Crystal  Symmetry  Case  Functional  Remark  Result  experiment
Rb₂RhF₆  P3̄m1  substitutional potassium impurity at the rubidium site, 1-in-6 replacement  HSE06  doubtful  calculated widest gap near the Fermi level 2.254 eV  -
YHBrI  P-6m2  -  HSE06+D3(BJ)  -  calculated widest gap near the Fermi level 3.940 eV; calculated gap between filled and empty levels 3.940 eV  -
MgSc₂GeO₆  R3  substitutional zirconium impurity at the scandium site (site 1 of 2), 1-in-14 replacement  SCAN0  -  calculated widest gap near the Fermi level 5.444 eV; net spin moment of the cell 1 μB; largest spin moment on one atom 0.584 μB  -
Ba₃NiN₂O  P4/mmm  substitutional phosphorus impurity at the oxygen site, 1-in-4 replacement  r²SCAN+rVV10  -  calculated widest gap near the Fermi level 0.345 eV; calculated gap between filled and empty levels 0.000 eV  -
LaYS₃  P2₁/m  substitutional phosphorus impurity at the sulfur site (5-fold site), 1-in-24 replacement  HSE06  -  calculated widest gap near the Fermi level 1.309 eV; calculated gap between filled and empty levels 1.309 eV; net spin moment of the cell 1 μB  -
MgCdZn₄S₆  R3m  -  r2SCAN  -  calculated widest gap near the Fermi level 2.199 eV; calculated gap between filled and empty levels 2.199 eV  -
TiGeO4  Cm  -  PBEsol0  -  calculated widest gap near the Fermi level 4.948 eV; calculated gap between filled and empty levels 4.948 eV  -
ZrIBr₂  Amm2  -  HISS  doubtful  calculated widest gap near the Fermi level 1.258 eV  -
Ge₂TeS₂  Cc  -  AM05  -  calculated widest gap near the Fermi level 1.413 eV; calculated gap between filled and empty levels 1.413 eV  -
wurtzite-derived MgGeN₂  -  substitutional cadmium impurity at the magnesium site, 12.5% Cd doping  MGGAC  -  calculated widest gap near the Fermi level 3.411 eV; calculated gap between filled and empty levels 3.411 eV  MgGeN2 (Pna21): band gap 4.28 eV (film, optical transmittance)
orthorhombic CaGe₂O₅  -  substitutional silicon impurity at the oxygen site (site 3 of 4), 1-in-20 replacement  PBEsol  -  calculated widest gap near the Fermi level 1.364 eV; calculated gap between filled and empty levels 1.364 eV  -
tetragonal perovskite SrHfO₃  -  substitutional rhodium impurity at the hafnium site, 1-in-6 replacement  DD-r²SCANH  doubtful: the run may have ended in a false, metastable or unconverged electronic or spin state  calculated widest gap near the Fermi level 1.590 eV; calculated gap between filled and empty levels 0.000 eV; largest spin moment on one atom 0.663 μB  undoped SrHfO3 (cubic perovskite, Pm-3m): band gap 6.1 eV
Cd₅ZnS₂Te₄  Pm  neutral native zinc interstitial, cell size N_atoms = 24  MS1  -  calculated widest gap near the Fermi level 0.369 eV  -
Tl₃TeO₃F₃  R3  substitutional cadmium impurity at the thallium site (next to 3 F and 3 O), 1-in-9 replacement  DD-r²SCANH  doubtful  calculated widest gap near the Fermi level 2.283 eV  -
FrCdCl3  Pm-3m  Li substituting for Cd, 1 in 8  PBEsol  -  calculated widest gap near the Fermi level 2.204 eV; calculated gap between filled and empty levels 0.000 eV  -
Cd₇ZnS₅Se₃  P3m1  substitutional phosphorus impurity at the selenium site (site 1 of 3), 1-in-9 replacement  HSE06  -  calculated widest gap near the Fermi level 1.345 eV; calculated gap between filled and empty levels 0.000 eV  -
La₂MoO₅  I4/m  -  HISS  doubtful  calculated widest gap near the Fermi level 1.806 eV  -
Bi2O2Se  I4/mmm  Ag substituting for Bi, 1 in 10  r²SCAN+D4  -  calculated widest gap near the Fermi level 0.972 eV; calculated gap between filled and empty levels 0.152 eV  -
Cs₂Tl₃Br₅  C2/m  substitutional indium impurity at the thallium site (6-fold site), 1-in-9 replacement  HSE06  -  calculated widest gap near the Fermi level 3.359 eV; calculated gap between filled and empty levels 3.359 eV  -
ScPS4  -  Ti substituting for Sc in a sheet, 1 in 6  HSEsol  -  calculated widest gap near the Fermi level 2.313 eV; calculated gap between filled and empty levels 2.313 eV; net spin moment of the cell 1 μB; largest spin moment on one atom 0.871 μB  -
CsBi₂Br₇  P1̄  substitutional lead impurity at the bismuth site (site 2 of 2), 1-in-8 replacement  HSE06  -  calculated widest gap near the Fermi level 2.715 eV; calculated gap between filled and empty levels 0.712 eV; net spin moment of the cell 1 μB; largest spin moment on one atom 0.186 μB  -
rock-salt SnTe  -  -  HSE06  -  calculated widest gap near the Fermi level 0.236 eV; calculated gap between filled and empty levels 0.236 eV  band gap 0.18 eV (rock salt)
Si₈Ge₃Sn₅  P1  -  HSE06  -  calculated widest gap near the Fermi level 0.630 eV; calculated gap between filled and empty levels 0.630 eV  -
HfMoO₄  I4₁/amd  substitutional chromium impurity at the molybdenum site, 1-in-4 replacement  r²SCAN0  doubtful  calculated widest gap near the Fermi level 2.519 eV  -